First-principles data

Sc2MoB6 [P6/mmm] was studied in r2SCAN, where its convex hull distance ΔE_hull equals 46 meV per atom, its atomization energy per atom equals 6.49 eV per atom, its electronic density of states at the Fermi level N(E_F) equals 0.13 per eV per atom, its Sommerfeld constant without mass enhancement equals 2.70 mJ/(mol K²) and its ρ_calc equals 4.96 g/cm^3.
Within r2SCAN, Ca6Rh2Pd [Immm] is found to have a convex hull distance ΔE_hull of 50 meV per atom, an atomization energy per atom of 3.42 eV per atom, an electronic density of states at the Fermi level N(E_F) of 0.49 per eV per atom, a Sommerfeld constant without mass enhancement of 10.35 mJ/(mol K²) and a ρ_calc of 3.81 g/cm^3.
YMgGa3 [I-4m2] was studied in r2SCAN, where its convex hull distance ΔE_hull equals 69 meV per atom, its atomization energy per atom equals 3.33 eV per atom, its electronic density of states at the Fermi level N(E_F) equals 0.48 per eV per atom, its Sommerfeld constant without mass enhancement equals 5.65 mJ/(mol K²) and its ρ_calc equals 5.43 g/cm^3.
Within r2SCAN, CaAg3Al2 [P6/mmm] is found to have a convex hull distance ΔE_hull of 35 meV per atom, an atomization energy per atom of 3.22 eV per atom, an electronic density of states at the Fermi level N(E_F) of 0.35 per eV per atom, a Sommerfeld constant without mass enhancement of 4.92 mJ/(mol K²) and a ρ_calc of 5.87 g/cm^3.
Within r2SCAN, SrMg6Au4 [P-6m2] is found to have a convex hull distance ΔE_hull of 5 meV per atom, an atomization energy per atom of 2.92 eV per atom, an electronic density of states at the Fermi level N(E_F) of 0.46 per eV per atom, a Sommerfeld constant without mass enhancement of 12.0 mJ/(mol K²), a ρ_calc of 7.32 g/cm^3 and a ΔH_f (incl. SOC) of -0.596 eV per atom.
Sc3Ru2 [I4/mmm] was studied in r2SCAN, where its convex hull distance ΔE_hull equals 0.0 meV per atom, its atomization energy per atom equals 5.50 eV per atom, its electronic density of states at the Fermi level N(E_F) equals 0.48 per eV per atom, its Sommerfeld constant without mass enhancement equals 5.70 mJ/(mol K²) and its ρ_calc equals 6.11 g/cm^3.
Within r2SCAN, Y3Pt3InSn2 [Amm2] is found to have a convex hull distance ΔE_hull of 0.0 meV per atom, an atomization energy per atom of 5.43 eV per atom, an electronic density of states at the Fermi level N(E_F) of 0.35 per eV per atom, a Sommerfeld constant without mass enhancement of 7.47 mJ/(mol K²), a ρ_calc of 10.28 g/cm^3 and a ΔH_f (incl. SOC) of -1.155 eV per atom.
Mn3PdPt12 [P4/mmm] was studied in r2SCAN, where its convex hull distance ΔE_hull equals 0.0 meV per atom, its atomization energy per atom equals 5.52 eV per atom, its electronic density of states at the Fermi level N(E_F) equals 0.75 per eV per atom, its Sommerfeld constant without mass enhancement equals 28.3 mJ/(mol K²), its ρ_calc equals 18.06 g/cm^3 and its ΔH_f (incl. SOC) equals -0.382 eV per atom.
RhIrZnGe [F-43m] was studied in r2SCAN, where its convex hull distance ΔE_hull equals 74 meV per atom, its atomization energy per atom equals 4.84 eV per atom, its electronic density of states at the Fermi level N(E_F) equals 0.44 per eV per atom, its Sommerfeld constant without mass enhancement equals 4.16 mJ/(mol K²), its ρ_calc equals 13.19 g/cm^3 and its ΔH_f (incl. SOC) equals -0.351 eV per atom.
Within r2SCAN+rVV10, Ca5Sn2Bi6 [Pbam] is found to have a convex hull distance ΔE_hull of 9 meV per atom, an atomization energy per atom of 3.28 eV per atom, an electronic density of states at the Fermi level N(E_F) of 0.02 per eV per atom, a Sommerfeld constant without mass enhancement of 0.7 mJ/(mol K²), a ρ_calc of 6.71 g/cm^3 and a ΔH_f (incl. SOC) of -0.707 eV per atom.
Within r2SCAN, YPt2GaSi [P4/nmm] is found to have a convex hull distance ΔE_hull of 0.0 meV per atom, an atomization energy per atom of 5.74 eV per atom, an electronic density of states at the Fermi level N(E_F) of 0.47 per eV per atom, a Sommerfeld constant without mass enhancement of 5.50 mJ/(mol K²), a ρ_calc of 10.83 g/cm^3 and a ΔH_f (incl. SOC) of -1.127 eV per atom.
Within r2SCAN, Ta4Sb [I4/m] is found to have a convex hull distance ΔE_hull of 108 meV per atom, an atomization energy per atom of 6.91 eV per atom, an electronic density of states at the Fermi level N(E_F) of 0.64 per eV per atom, a Sommerfeld constant without mass enhancement of 7.60 mJ/(mol K²), a ρ_calc of 15.12 g/cm^3 and a ΔH_f (incl. SOC) of -0.054 eV per atom.
VMn2As4 [C2/m] was studied in r2SCAN, where its convex hull distance ΔE_hull equals 60 meV per atom, its atomization energy per atom equals 3.61 eV per atom, its electronic density of states at the Fermi level N(E_F) equals 0.28 per eV per atom, its Sommerfeld constant without mass enhancement equals 4.55 mJ/(mol K²) and its ρ_calc equals 6.13 g/cm^3.
Within r2SCAN, La2Mg16In [R3m] is found to have a convex hull distance ΔE_hull of 9 meV per atom, an atomization energy per atom of 2.11 eV per atom, an electronic density of states at the Fermi level N(E_F) of 0.29 per eV per atom, a Sommerfeld constant without mass enhancement of 13.1 mJ/(mol K²) and a ρ_calc of 2.78 g/cm^3.
Within r2SCAN, Sr2Au4Ga3Ge [P-4m2] is found to have a convex hull distance ΔE_hull of 9 meV per atom, an atomization energy per atom of 3.57 eV per atom, an electronic density of states at the Fermi level N(E_F) of 0.38 per eV per atom, a Sommerfeld constant without mass enhancement of 8.9 mJ/(mol K²), a ρ_calc of 9.64 g/cm^3 and a ΔH_f (incl. SOC) of -0.623 eV per atom.
La2Mg4IrPt [Amm2] was studied in r2SCAN, where its convex hull distance ΔE_hull equals 1 meV per atom, its atomization energy per atom equals 4.06 eV per atom, its electronic density of states at the Fermi level N(E_F) equals 0.58 per eV per atom, its Sommerfeld constant without mass enhancement equals 10.96 mJ/(mol K²), its ρ_calc equals 6.82 g/cm^3 and its ΔH_f (incl. SOC) equals -0.610 eV per atom.
Within r2SCAN+rVV10, TiTaTe4 [C2/m] is found to have a convex hull distance ΔE_hull of 18 meV per atom, an atomization energy per atom of 4.49 eV per atom, an electronic density of states at the Fermi level N(E_F) of 0.53 per eV per atom, a Sommerfeld constant without mass enhancement of 7.56 mJ/(mol K²), a ρ_calc of 7.46 g/cm^3 and a ΔH_f (incl. SOC) of -0.607 eV per atom.
Within r2SCAN, MgIn6Sn5 [Cmmm] is found to have a convex hull distance ΔE_hull of 113 meV per atom, an atomization energy per atom of 2.62 eV per atom, an electronic density of states at the Fermi level N(E_F) of 0.45 per eV per atom, a Sommerfeld constant without mass enhancement of 12.7 mJ/(mol K²), a ρ_calc of 6.90 g/cm^3 and a ΔH_f (incl. SOC) of 0.082 eV per atom.
Mg4GaSn3 [P4/mmm] was studied in r2SCAN, where its convex hull distance ΔE_hull equals 115 meV per atom, its atomization energy per atom equals 2.52 eV per atom, its electronic density of states at the Fermi level N(E_F) equals 0.36 per eV per atom, its Sommerfeld constant without mass enhancement equals 6.80 mJ/(mol K²), its ρ_calc equals 4.87 g/cm^3 and its ΔH_f (incl. SOC) equals -0.084 eV per atom.
Within r2SCAN, CrMn2Pd9 [P4/mmm] is found to have a convex hull distance ΔE_hull of 7 meV per atom, an atomization energy per atom of 4.19 eV per atom, an electronic density of states at the Fermi level N(E_F) of 0.94 per eV per atom, a Sommerfeld constant without mass enhancement of 26.6 mJ/(mol K²) and a ρ_calc of 10.46 g/cm^3.
HfFeRh4Zn2 [P4/mmm] was studied in r2SCAN, where its convex hull distance ΔE_hull equals 0.0 meV per atom, its atomization energy per atom equals 5.12 eV per atom, its electronic density of states at the Fermi level N(E_F) equals 0.17 per eV per atom, its Sommerfeld constant without mass enhancement equals 3.12 mJ/(mol K²), its ρ_calc equals 11.38 g/cm^3 and its ΔH_f (incl. SOC) equals -0.656 eV per atom.
La5Pb3I [P6_3/mcm] was studied in r2SCAN, where its convex hull distance ΔE_hull equals 0.0 meV per atom, its atomization energy per atom equals 4.22 eV per atom, its electronic density of states at the Fermi level N(E_F) equals 0.43 per eV per atom, its Sommerfeld constant without mass enhancement equals 9.27 mJ/(mol K²), its ρ_calc equals 7.89 g/cm^3 and its ΔH_f (incl. SOC) equals -0.974 eV per atom.
Within r2SCAN, Sr5Ga2Bi [I4/mcm] is found to have a convex hull distance ΔE_hull of 0.0 meV per atom, an atomization energy per atom of 2.74 eV per atom, an electronic density of states at the Fermi level N(E_F) of 0.37 per eV per atom, a Sommerfeld constant without mass enhancement of 7.04 mJ/(mol K²), a ρ_calc of 4.55 g/cm^3 and a ΔH_f (incl. SOC) of -0.615 eV per atom.
LaAcAg2Ge2 [P-3m1] was studied in r2SCAN, where its convex hull distance ΔE_hull equals 2 meV per atom, its atomization energy per atom equals 4.19 eV per atom, its electronic density of states at the Fermi level N(E_F) equals 0.11 per eV per atom, its Sommerfeld constant without mass enhancement equals 1.50 mJ/(mol K²), its ρ_calc equals 7.99 g/cm^3 and its ΔH_f (incl. SOC) equals -0.701 eV per atom.
Within r2SCAN, Sc6Te2S [C2/m] is found to have a convex hull distance ΔE_hull of 2 meV per atom, an atomization energy per atom of 4.61 eV per atom, an electronic density of states at the Fermi level N(E_F) of 0.71 per eV per atom, a Sommerfeld constant without mass enhancement of 15.03 mJ/(mol K²), a ρ_calc of 4.66 g/cm^3 and a ΔH_f (incl. SOC) of -1.084 eV per atom.
Nb2Se3 [C2/m] was studied in r2SCAN+rVV10, where its convex hull distance ΔE_hull equals 91 meV per atom, its atomization energy per atom equals 5.28 eV per atom, its electronic density of states at the Fermi level N(E_F) equals 0.16 per eV per atom, its Sommerfeld constant without mass enhancement equals 1.85 mJ/(mol K²) and its ρ_calc equals 6.25 g/cm^3. As measured, Nb2Se3 (Mo2S3 type, P21/m) has a density of 7.012 g/cm³ (X-ray density, X-ray diffraction). As measured, Nb2Se3 (P21/m) has a Sommerfeld coefficient of 9.95 mJ/(mol K²) (by relaxation calorimetry, on a flux-grown single crystal).
Within r2SCAN, Zr3CoSn2 [Pnma] is found to have a convex hull distance ΔE_hull of 99 meV per atom, an atomization energy per atom of 5.17 eV per atom, an electronic density of states at the Fermi level N(E_F) of 0.57 per eV per atom, a Sommerfeld constant without mass enhancement of 8.10 mJ/(mol K²), a ρ_calc of 7.54 g/cm^3 and a ΔH_f (incl. SOC) of -0.457 eV per atom.
Within r2SCAN, BaCaGa4 [Immm] is found to have a convex hull distance ΔE_hull of 47 meV per atom, an atomization energy per atom of 3.12 eV per atom, an electronic density of states at the Fermi level N(E_F) of 0.42 per eV per atom, a Sommerfeld constant without mass enhancement of 6.00 mJ/(mol K²) and a ρ_calc of 4.83 g/cm^3.
ZrOs2 [P63/mmc] was studied in r2SCAN, where its convex hull distance ΔE_hull equals 0.0 meV per atom, its atomization energy per atom equals 7.74 eV per atom, its electronic density of states at the Fermi level N(E_F) equals 0.80 per eV per atom, its Sommerfeld constant without mass enhancement equals 5.67 mJ/(mol K²), its ρ_calc equals 15.6 g/cm^3 and its ΔH_f (incl. SOC) equals -0.452 eV per atom. Measurements on ZrOs2 (P63/mmc) find a Sommerfeld coefficient of 8.01 mJ/(mol K²) (from the normal state's heat capacity, on a polycrystal).
Within r2SCAN, La5Sn3O [I4/mcm] is found to have a convex hull distance ΔE_hull of 0.0 meV per atom, an atomization energy per atom of 5.02 eV per atom, an electronic density of states at the Fermi level N(E_F) of 0.47 per eV per atom, a Sommerfeld constant without mass enhancement of 9.90 mJ/(mol K²), a ρ_calc of 6.38 g/cm^3 and a ΔH_f (incl. SOC) of -1.437 eV per atom.
Ca4MgTa3N8 [R-3m] was studied in r2SCAN, where its convex hull distance ΔE_hull equals 29 meV per atom, its atomization energy per atom equals 5.94 eV per atom, its electronic density of states at the Fermi level N(E_F) equals 0.13 per eV per atom, its Sommerfeld constant without mass enhancement equals 5.0 mJ/(mol K²), its ρ_calc equals 7.20 g/cm^3 and its ΔH_f (incl. SOC) equals -1.419 eV per atom.
Within r2SCAN+rVV10, OsCl6 [P-31m] is found to have a convex hull distance ΔE_hull of 25 meV per atom, an atomization energy per atom of 2.94 eV per atom, an electronic density of states at the Fermi level N(E_F) of 0.43 per eV per atom, a Sommerfeld constant without mass enhancement of 7.14 mJ/(mol K²), a ρ_calc of 4.09 g/cm^3 and a ΔH_f (incl. SOC) of -0.587 eV per atom.